{"compound": "LaPdSb2", "space_group": "P4/nmm, #129", "method": "PBEsol + spin-orbit coupling", "a-axis resistivity at 300 K [uOhm cm]": 82, "resistivity ρ_c at T = 300 K [uOhm cm]": 260}
{"compound": "SrCa2Ga", "space_group": "Cmcm", "method": "r2SCAN meta-GGA", "average Bader volume per Sr atom [Å³]": 28.0, "average Bader volume per Ca atom [Å³]": 24.9, "average Bader volume per Ga atom [Å³]": 63.9}
{"compound": "SrCr2As2", "space_group": "I4/mmm, #139", "method": "r2SCAN meta-GGA", "Sr-site V_zz [×10²¹ V/m²]": -1.66, "asymmetry parameter η of the Sr EFG tensor": 0.00, "Sr NQCC (absolute value) [MHz]": 12.3, "frequency of the uppermost Sr NQR line [MHz]": 2.05, "Cr-site V_zz [×10²¹ V/m²]": 2.13, "asymmetry parameter η of the Cr EFG tensor": 0.00}
{"compound": "α-NaFeO2-type SrHfN2", "space_group": "R-3m, #166", "system": "native N interstitial, optimal growth conditions for forming the defect", "method": "r2SCAN with HSE06 band edges", "remark": "further charges may be stable", "formation energy ΔE_f with the Fermi level at the center of the bandgap [eV]": 3.48}
{"compound": "PtIn6Si2O9", "space_group": "Fm-3m", "system": "holes", "method": "r2SCAN + spin-orbit coupling", "S at carrier concentration 1e+18 cm⁻³ and T = 600 K [uV/K]": 785, "S at carrier concentration 1e+19 cm⁻³ and T = 600 K [uV/K]": 586, "S at carrier concentration 1e+20 cm⁻³ and T = 600 K [uV/K]": 388, "S at carrier concentration 1e+21 cm⁻³ and T = 600 K [uV/K]": 186}
{"compound": "brannerite-type ZnV2O6", "system": "N substitutional on O, 4i site at (0.31, 0, 0.43), under the growth conditions most favorable for the defect", "method": "r2SCAN with HSE06 band edges", "remark": "further charges may be stable", "formation energy in the +3 charge state with the Fermi level at the valence band maximum [eV]": -0.93, "formation energy in the +2 charge state with the Fermi level at the valence band maximum [eV]": 0.36, "formation energy in the +1 charge state with the Fermi level at the valence band maximum [eV]": 2.16, "formation energy in the 0 charge state with the Fermi level at the valence band maximum [eV]": 4.74, "formation energy in the -1 charge state with the Fermi level at the valence band maximum [eV]": 6.08}
{"compound": "tetragonal zircon BiVO4", "space_group": "I41/amd, #141", "method": "r2SCAN, harmonic", "min ω_opt(Γ) (r2SCAN, < 0 if imaginary) [1/cm]": 65, "max. phonon frequency at q = 0 (r2SCAN, without NAC) [1/cm]": 877, "softest cell-doubling zone-boundary phonon in r2SCAN (imaginary frequencies given as negative) [1/cm]": 32, "largest-magnitude imaginary frequency in the r2SCAN phonon spectrum (shown as negative, 0 if none) [1/cm]": 0, "highest frequency in the r²SCAN phonon dispersion [1/cm]": 930, "mean vibrational frequency from the r²SCAN functional [1/cm]": 342, "experimental value": "highest zone-centre phonon = 858 cm⁻¹ (Raman)"}
{"compound": "Rb2P2S6", "space_group": "Immm, #71", "system": "for T = 300 K", "method": "r2SCAN+rVV10", "phonon frequency below which 50% of the heat is carried [1/cm]": 36, "phonon frequency below which 90% of the heat is carried [1/cm]": 232}
{"compound": "ZrTiAu4", "space_group": "P4/mmm, #123", "method": "r2SCAN meta-GGA", "D(E_F) with spin-orbit interaction [per eV per atom]": 0.38}
{"compound": "amorphous (SiO2)0.667(Ta2O5)0.333", "method": "r2SCAN+rVV10", "remark": "a learned potential made the glass", "mass density ρ_m [g/cm^3]": 4.96}
{"compound": "C13H14OS", "space_group": "P-1, #2", "method": "r2SCAN+rVV10", "energy separation ΔE to the next valence band [eV]": 0.00}
{"compound": "Nb2TiVO8", "space_group": "Imm2, #44", "system": "(010) surface plane, 10.0 Å thick film", "method": "GGA-PBEsol", "remark": "doubtful: a label or description may not fit the structure that was computed", "E_surf [J m-2]": 0.8}